formula & symmetry & case & theory & remark & result & expt. \\
\hline
Hf-Pd-Sn compound Hf6PdSn & Pm-3 & - & DFT-r2SCAN & - & energy above hull (E_hull) 86 meV/atom; E_coh 5.94 eV/atom; DOS at EF 1.03 per eV per atom; band-structure Sommerfeld coefficient γ_band 19.44 mJ/(mol K²); density 13.01 g cm⁻³; formation energy E_f calculated with spin–orbit coupling (SOC) -0.251 eV/atom & - \\
MgIn2Sn6 & C2/m & - & DFT-r2SCAN & - & energy above hull (E_hull) 68 meV/atom; E_coh 2.87 eV/atom; DOS at EF 0.04 per eV per atom; band-structure Sommerfeld coefficient γ_band 0.90 mJ/(mol K²); density 5.37 g cm⁻³; formation energy E_f calculated with spin–orbit coupling (SOC) 0.023 eV/atom & - \\
A15 Mo3Al & Pm-3n & +0.75% biaxial strain in the (111) plane & PBEsol+DMFT & - & electronic specific heat coefficient Cel/T 4.628 mJ/(mol K²) & - \\
Ti4NbZn & C2/m & - & DFT-r2SCAN & - & energy above hull (E_hull) 46 meV/atom; E_coh 4.48 eV/atom; DOS at EF 0.96 per eV per atom; band-structure Sommerfeld coefficient γ_band 13.62 mJ/(mol K²); density 5.82 g cm⁻³ & - \\
LaMoN3 & R3c & - & DFT-r2SCAN & - & heat capacity at constant volume (50 K) 19.0 J/(mol K); heat capacity at constant volume (100 K) 44.5 J/(mol K); heat capacity at constant volume (200 K) 77.5 J/(mol K); heat capacity at constant volume (298 K) 95.5 J/(mol K); heat capacity at constant volume (600 K) 115.0 J/(mol K); heat capacity at constant volume (1000 K) 121.0 J/(mol K) & - \\
melt-quenched amorphous (SiO2)0.947(Li2O)0.053 & - & - & r²SCAN+rVV10 & a learned potential made the glass & vibrational entropy at 300 K 1.71 k_B per atom; zero-point vibrational energy 103 meV/atom & - \\
Cs3PO4 & Pnma & - & DFT-r2SCAN & - & vibrational entropy at 50 K 53.6 J/(mol K); vibrational entropy at 100 K 119.2 J/(mol K); vibrational entropy at 200 K 204.8 J/(mol K); vibrational entropy at 298 K 263.2 J/(mol K); vibrational entropy at 600 K 383.2 J/(mol K); vibrational entropy at 1000 K 479.2 J/(mol K) & - \\
dysprosium lead carbide (Dy3PbC) & Pm-3m & - & DFT-r2SCAN & 4f levels left out & energy above hull (E_hull) 0.0 meV/atom; DOS at EF 0.41 per eV per atom; band-structure Sommerfeld coefficient γ_band 4.90 mJ/(mol K²); density 10.03 g cm⁻³; formation energy E_f calculated with spin–orbit coupling (SOC) -0.715 eV/atom & - \\
La-Rh-In compound LaRhIn & P-62m & - & r²SCAN, harmonic & - & band-edge frequency ratio f_upper/f_lower of the first phononic bandgap calculated with r2SCAN (1 if no gap exists) 1.07; zero-point energy (ZPE) calculated with r2SCAN 17.8 meV/atom; lattice vibrational entropy (r2SCAN, T = 298 K) 138.3 J/(mol K) & - \\
MgCo3Al2 & P4/mmm & (110) surface, 8.1 Å film & PBEsol+DMFT & - & electronic specific heat coefficient Cel/T 41.544 mJ/(mol K²) & - \\
neodymium rhodium germanide (Nd2Rh3Ge5) & Ibam & - & DFT-r2SCAN & - & energy above hull (E_hull) 0.0 meV/atom; DOS at EF 0.42 per eV per atom; band-structure Sommerfeld coefficient γ_band 10.0 mJ/(mol K²); density 8.69 g cm⁻³; total magnetic moment without the 4f contribution 0.00 μB per formula unit & - \\
Mg-Ni compound MgNi & Fd-3m & - & a learned potential, quasi-harmonic to first order, at constant pressure, without any electrons' part, on a structure that the potential relaxed and DFT didn't & - & constant-pressure heat capacity at 300 K from a machine-learning potential 46.8 J/(mol K) & - \\
HfZrCSe & P-3m1 & - & DFT-r2SCAN & - & energy above hull (E_hull) 1 meV/atom; E_coh 6.90 eV/atom; DOS at EF 0.17 per eV per atom; band-structure Sommerfeld coefficient γ_band 1.60 mJ/(mol K²); density 9.26 g cm⁻³; formation energy E_f calculated with spin–orbit coupling (SOC) -1.347 eV/atom & - \\
rutile NiF2 & - & - & r²SCAN+U & - & vibrational entropy at 50 K 3.0 J/(mol K); vibrational entropy at 100 K 14.1 J/(mol K); vibrational entropy at 200 K 41.7 J/(mol K); vibrational entropy at 298 K 64.5 J/(mol K); vibrational entropy at 600 K 111.9 J/(mol K); vibrational entropy at 1000 K 148.8 J/(mol K) & standard entropy = 73.59 J/(mol K) (298.15 K, evaluated compilation) \\
Y3MgIr3Zn2 & Amm2 & - & DFT-r2SCAN & - & energy above hull (E_hull) 13 meV/atom; E_coh 4.99 eV/atom; DOS at EF 0.45 per eV per atom; band-structure Sommerfeld coefficient γ_band 9.54 mJ/(mol K²); density 9.51 g cm⁻³; formation energy E_f calculated with spin–orbit coupling (SOC) -0.700 eV/atom & - \\
TmMoO4Cl & C2/m & - & DFT-r2SCAN & - & heat capacity at constant volume (50 K) 33.6 J/(mol K); heat capacity at constant volume (100 K) 76.3 J/(mol K); heat capacity at constant volume (200 K) 118.3 J/(mol K); heat capacity at constant volume (298 K) 137.2 J/(mol K); heat capacity at constant volume (600 K) 161.0 J/(mol K); heat capacity at constant volume (1000 K) 169.4 J/(mol K) & - \\
V3Sb4 & C2/m & - & DFT-r2SCAN & - & energy above hull (E_hull) 0.0 meV/atom; E_coh 3.70 eV/atom; DOS at EF 0.20 per eV per atom; band-structure Sommerfeld coefficient γ_band 3.36 mJ/(mol K²); density 7.13 g cm⁻³; formation energy E_f calculated with spin–orbit coupling (SOC) -0.245 eV/atom & - \\
SrPdSbO6 & P312 & - & DFT-r2SCAN & - & energy above hull (E_hull) 94 meV/atom; E_coh 4.32 eV/atom; DOS at EF 0.58 per eV per atom; band-structure Sommerfeld coefficient γ_band 12.42 mJ/(mol K²); density 5.33 g cm⁻³; formation energy E_f calculated with spin–orbit coupling (SOC) -1.485 eV/atom & - \\
Sc-Mg-Pt compound ScMg4Pt5 & P4/mmm & - & DFT-r2SCAN & - & energy above hull (E_hull) 15 meV/atom; E_coh 4.92 eV/atom; DOS at EF 0.27 per eV per atom; band-structure Sommerfeld coefficient γ_band 6.3 mJ/(mol K²); density 11.62 g cm⁻³; formation energy E_f calculated with spin–orbit coupling (SOC) -0.949 eV/atom & - \\
yttrium scandium zirconium nitride (YSc3Zr2N6) & C2/m & - & DFT-r2SCAN & - & energy above hull (E_hull) 35 meV/atom; E_coh 6.76 eV/atom; DOS at EF 0.20 per eV per atom; band-structure Sommerfeld coefficient γ_band 5.5 mJ/(mol K²); density 5.61 g cm⁻³ & - \\
M-GdNbO4 & - & - & r²SCAN, quasi-harmonic to first order, at constant pressure, with the electrons' part, if any & - & CP (r²SCAN, T = 300 K) 117.0 J/(mol K) & - \\
ordered SnTe0.25S0.75 & Pm & - & r²SCAN+rVV10 & - & heat capacity at constant volume (50 K) 21.8 J/(mol K); heat capacity at constant volume (100 K) 36.2 J/(mol K); heat capacity at constant volume (200 K) 45.4 J/(mol K); heat capacity at constant volume (298 K) 47.8 J/(mol K); heat capacity at constant volume (600 K) 49.4 J/(mol K); heat capacity at constant volume (1000 K) 49.6 J/(mol K) & - \\
Y-Nb-Fe compound YNbFe4 & F-43m & - & DFT-r2SCAN & - & energy above hull (E_hull) 77 meV/atom; E_coh 4.81 eV/atom; DOS at EF 0.70 per eV per atom; band-structure Sommerfeld coefficient γ_band 9.84 mJ/(mol K²); density 7.40 g cm⁻³ & - \\
C15 TaCo2 & Fd-3m & - & PBEsol+DMFT & - & electronic specific heat coefficient Cel/T 19.440 mJ/(mol K²) & - \\
Fe-Co-Ni-Sn compound Fe4CoNiSn6 & Immm & - & PBEsol+DMFT & - & electronic specific heat coefficient Cel/T 195.5 mJ/(mol K²) & - \\
Sr2Ag2Al & C2/m & - & DFT-r2SCAN & - & energy above hull (E_hull) 32 meV/atom; E_coh 2.85 eV/atom; DOS at EF 0.61 per eV per atom; band-structure Sommerfeld coefficient γ_band 7.15 mJ/(mol K²); density 4.96 g cm⁻³ & - \\
Sr-Pd-Ga compound Sr2Pd3Ga9 & C2/c & - & DFT-r2SCAN & - & energy above hull (E_hull) 44 meV/atom; E_coh 3.51 eV/atom; DOS at EF 0.19 per eV per atom; band-structure Sommerfeld coefficient γ_band 6.3 mJ/(mol K²); density 7.37 g cm⁻³ & - \\
strontium magnesium aluminum germanide (Sr2MgAl3Ge4) & P-4m2 & - & DFT-r2SCAN & - & energy above hull (E_hull) 105 meV/atom; E_coh 3.55 eV/atom; DOS at EF 0.27 per eV per atom; band-structure Sommerfeld coefficient γ_band 6.4 mJ/(mol K²); density 4.27 g cm⁻³ & - \\
MnVO(PO4) & P-1 & - & r²SCAN+U & - & vibrational entropy at 50 K 5.6 J/(mol K); vibrational entropy at 100 K 26.4 J/(mol K); vibrational entropy at 200 K 80.0 J/(mol K); vibrational entropy at 298 K 128.0 J/(mol K); vibrational entropy at 600 K 238.4 J/(mol K); vibrational entropy at 1000 K 332.8 J/(mol K) & - \\
palladium ruthenium selenide (Pd2RuSe2) & Ibam & - & DFT-r2SCAN & - & energy above hull (E_hull) 57 meV/atom; E_coh 4.18 eV/atom; DOS at EF 0.35 per eV per atom; band-structure Sommerfeld coefficient γ_band 4.10 mJ/(mol K²); density 9.22 g cm⁻³ & - \\
LaAgAuAl2 & I-4m2 & - & DFT-r2SCAN & - & energy above hull (E_hull) 69 meV/atom; E_coh 4.05 eV/atom; DOS at EF 0.53 per eV per atom; band-structure Sommerfeld coefficient γ_band 6.25 mJ/(mol K²); density 7.78 g cm⁻³; formation energy E_f calculated with spin–orbit coupling (SOC) -0.585 eV/atom & - \\
La2MgFeC & P4/mmm & - & DFT-r2SCAN & - & energy above hull (E_hull) 92 meV/atom; E_coh 4.45 eV/atom; DOS at EF 0.77 per eV per atom; band-structure Sommerfeld coefficient γ_band 9.05 mJ/(mol K²); density 5.41 g cm⁻³ & - \\